{"formula": "Cd3Cu", "sg": "P63/mmc", "xc": "r2SCAN", "net magnetic moment μ [μ_B/atom]": 0.00}
{"formula": "FeBaO2F", "sg": "P4/mmm", "xc": "r2SCAN", "ρ_calc [g cm⁻³]": 6.15, "ΔE vs. competing phases [meV per atom]": 127, "crystal binding energy relative to isolated atoms [eV/atom]": 5.29}
{"formula": "PbHg2", "sg": "Cmmm", "xc": "r2SCAN", "heat of formation [eV/atom]": 0.05}
{"formula": "Al2MgS4", "sg": "P-3m1", "xc": "r2SCAN", "volume per atom [Å3/atom]": 21.1, "experiment": "Al2MgS4 (Pnma): volume 19.10 Å³/atom (diffraction)"}
{"formula": "PtMnSr2O6", "sg": "I4/m", "xc": "PBE", "ρ_calc [g cm⁻³]": 7.17, "ΔE vs. competing phases [meV per atom]": 117, "crystal binding energy relative to isolated atoms [eV/atom]": 4.97, "N(EF) [per eV per atom]": 0.32}
{"formula": "InPdLu", "sg": "P-62m", "case": "ε_biax = -2% in the (0001) plane", "xc": "r2SCAN", "theoretical electronic band gap [eV]": 0.00}
{"formula": "LiBaF3", "sg": "Pm-3m", "case": "+3% uniaxial strain along [001], other dimensions held", "xc": "PBEsol", "ΔE vs. the undeformed cell [meV per atom]": 3.658, "axial stress under uniaxial loading (tensile positive) [GPa]": 3.803}
{"formula": "InPt2Y", "sg": "Fm-3m", "xc": "r2SCAN", "heat of formation [eV/atom]": -0.99}
{"formula": "TlAlI4", "sg": "Pmn21", "xc": "HSEsol", "theoretical Eg (direct) [eV]": 4.06, "ρ_calc [g cm⁻³]": 4.69, "ΔE vs. competing phases [meV per atom]": 26}
{"formula": "B1 LiCl", "case": "ε_biax = +3.6% in the (001) plane", "xc": "PBEsol", "me* [m₀]": 0.46}
{"formula": "lanarkite-type Pb2O5Se", "xc": "r2SCAN", "theoretical electronic band gap [eV]": 2.94}
{"formula": "Li2RbSb", "sg": "Fm-3m", "xc": "HSE06", "theoretical electronic band gap [eV]": 1.69}
{"formula": "AuPH", "sg": "C2/c", "xc": "r2SCAN", "ρ_calc [g cm⁻³]": 4.10, "ΔE vs. competing phases [meV per atom]": 72, "crystal binding energy relative to isolated atoms [eV/atom]": 3.08}
{"formula": "CrAgLiO4", "sg": "I-4", "xc": "PBE", "theoretical Eg (direct) [eV]": 1.53}
{"formula": "BiAuBa", "sg": "P63/mmc", "xc": "r2SCAN+rVV10", "heat of formation [eV/atom]": -0.92}
{"formula": "HfTi2CN2", "sg": "P3m1", "xc": "PET-OMat-S (machine-learned potential)", "bulk modulus K [GPa]": 252}
{"formula": "UHg2O4", "sg": "Cmmm", "xc": "r2SCAN+rVV10", "heat of formation [eV/atom]": -1.93}
{"formula": "InZnTe2Br", "sg": "I-42d", "xc": "r2SCAN+rVV10", "volume per atom [Å3/atom]": 32.1}
{"formula": "BiCaO2I", "sg": "I4mm", "xc": "r2SCAN", "heat of formation [eV/atom]": -1.99}
{"formula": "HgIBr", "sg": "Pmmn", "xc": "rev-vdW-DF2", "ρ_calc [g cm⁻³]": 6.12, "ΔE vs. competing phases [meV per atom]": 17}
{"formula": "LuNaTe2", "sg": "R-3m", "xc": "HSE06", "theoretical Eg (direct) [eV]": 3.23}
{"formula": "SnZn2Sr2N4", "sg": "R-3m", "xc": "r2SCAN+rVV10", "ρ_calc [g cm⁻³]": 6.46, "ΔE vs. competing phases [meV per atom]": 20, "crystal binding energy relative to isolated atoms [eV/atom]": 3.81}
{"formula": "NaWO3(OH)·H2O", "sg": "P21", "xc": "r2SCAN+rVV10", "theoretical Eg (direct) [eV]": 3.34}
{"formula": "Sr2MgH6", "sg": "P-3m1", "xc": "r2SCAN", "theoretical Kane parameter Ep for the transition across the lowest direct bandgap [eV]": 0.00, "theoretical offset of the absorption edge above Eg [eV]": 0.60}
{"formula": "ScInGaN3", "sg": "P3m1", "case": "+2.25% biaxial strain in the (0001) plane", "xc": "r2SCAN", "theoretical smallest valence-to-conduction band gap at the same k-point [eV]": 2.087}
{"formula": "Ru4Ti3Sc", "sg": "Im-3m", "xc": "PBE", "theoretical electronic band gap [eV]": 0.00}
{"formula": "SrI2O6", "sg": "Fdd2", "xc": "r2SCAN+rVV10", "volume per atom [Å3/atom]": 16.7, "experiment": "SrI2O6 (P-1): volume 16.06 Å³/atom (296 K, diffraction)"}
{"formula": "GaY3PI", "sg": "P3m1", "xc": "r2SCAN", "volume per atom [Å3/atom]": 26.6}
{"formula": "KOsO2F2", "sg": "C2221", "xc": "r2SCAN+rVV10", "ρ_calc [g cm⁻³]": 6.45, "ΔE vs. competing phases [meV per atom]": -9, "crystal binding energy relative to isolated atoms [eV/atom]": 4.82}
{"formula": "LaI3", "sg": "Fm-3m", "xc": "PBEsol", "remark": "without LO-TO splitting", "highest Γ-point phonon frequency [cm^-1]": 123}
{"formula": "α-As2Te3", "xc": "r2SCAN", "ρ_calc [g cm⁻³]": 5.74, "crystal binding energy relative to isolated atoms [eV/atom]": 2.51, "experiment": "density 6 g/cm³ (300 K), cohesive energy 2.64 eV per atom (heats of formation)"}
{"formula": "SrTeO3", "sg": "P213", "xc": "r2SCAN", "volume per atom [Å3/atom]": 17.9, "experiment": "SrTeO3 (C2): volume 17.89 Å³/atom (295 K, diffraction)"}